hexagonal Co₂TlSbO₆ [P6̄c2], spin polarization neglected by DFT (r2SCAN) → volumetric mass density 6.09 g/cm^3, cohesive energy (E_coh) 4.44 eV atom⁻¹
tetragonal IrO₂ [P4₂/mnm], +1.2% equibiaxial strain in (001) by DFT-PBEsol → average volume per atom 10.7 Å³ per atom [measured: unstrained IrO2 (P42/mnm): volume = 10.68 Å³/atom (diffraction)]
SrPbPI, sheet, two layers, turned 180°, Pb over P by rev-vdW-DF2 → interlayer binding energy of the bilayer 0.259 J/m^2
hexagonal In₂Ba [P6₃/mmc] by DFT (r2SCAN) → bulk modulus B 34 GPa